We ran r²SCAN+rVV10 on tetragonal BaPdGa (#129) and found that its calculated band gap is 0.0 eV.

We ran DFT (r2SCAN) on trigonal Hf2Ti3N4 (#164) and found that its shear modulus is 143 GPa, its Young's modulus is 358 GPa, its Poisson ratio is 0.25, its density is 8.96 g/cm³ and its hydrostatic bulk modulus is 242 GPa.

When cubic Rb2TeBr6 is calculated with vdW-DF-cx, the lattice constant a is 10.740 Å. In the lab, it shows a = 10.713 Å (X-ray diffraction).

When CsMn2Br6 (C2/m) is calculated with r²SCAN+U+rVV10 shifted to the HSE06 gap, the calculated onset above band gap is 0.03 eV, the onset of direct absorption at 10 per μm is 0.65 eV, the direct absorption at 589 nm is 9.5 per μm and the efficiency of an ideal solar cell 0.5 μm thick by direct absorption is 15.3 %.

We ran DFT-PBEsol on tetragonal Ga5NAs4 (#119) and found that its elastic constant C44 is 56.43 GPa, its Poisson's ratio (Hill average) is 0.262, its Vickers hardness (empirical estimate) is 6.897 GPa, its longitudinal speed of sound in a polycrystal is 5.067 km/s, its transverse speed of sound in a polycrystal is 2.878 km/s and its elastic Debye temperature is 351.3 K.

We ran DFT (r2SCAN) on L1₁-ordered PtCu and found that its resistivity at 300 K (a) is 2.9 μΩ cm and its resistivity at 300 K (c) is 4.8 μΩ cm.

We ran DFT (r2SCAN) on rhombohedral ScAl2CON (#166) and found that its bulk modulus is 192 GPa.

When dhcp Gd is calculated with DFT (r2SCAN), the mean interband ε2 from 800 to 2500 nm is 28.

When trigonal SrMgBe2H8 (#147) is calculated with DFT (r2SCAN), the electron mass (in the ab plane) is 0.60 m_e and the electron mass (along c) is 2.1 m_e.

When tetragonal La2Ir4GaGe3 (#115) is calculated with DFT (r2SCAN), the field gradient Vzz (La) is 4.11 ×10²¹ V/m², the field gradient's asymmetry (La) is 0.10, the quadrupole coupling size (La) is 20.5 MHz, the highest NQR line (La) is 4.39 MHz, the field gradient Vzz (Ga) is -2.60 ×10²¹ V/m² and the field gradient's asymmetry (Ga) is 0.00.

We ran DFT (r2SCAN) on Sc2AsSe (R-3m) and found that its density is 4.93 g/cm³, its energy above competing phases is 6 meV/atom, its cohesive energy is 5.12 eV/atom and its states at Fermi level is 0.42 per eV per atom.

When glaserite-type K3NaMo2O8 (#164) is calculated with DFT (r2SCAN), the energy of formation is -2.3 eV per atom.

We ran HISS on a (110)-oriented surface of orthorhombic TlPS3 (#71) (15.4 Å film) and found that its surface electron affinity is 3.3 eV.

When Sr2Pt4InSn3 (P-4m2) is calculated with DFT (r2SCAN), the states at Fermi level with spin-orbit coupling is 0.51 per eV per atom.

We ran DFT (r2SCAN) on monoclinic Sm3IrO7 (#6) and found that its Curie Weiss temperature without 4f moments is -69 K.

We ran DFT (r2SCAN) on monoclinic CoMn2Te4 (#12) and found that its elastic constant (C11) is 93.5 GPa, its elastic constant (C12) is 37.2 GPa, its elastic constant (C13) is 37.9 GPa, its elastic constant (C22) is 98.3 GPa, its elastic constant (C23) is 41.9 GPa and its elastic constant (C33) is 87.5 GPa.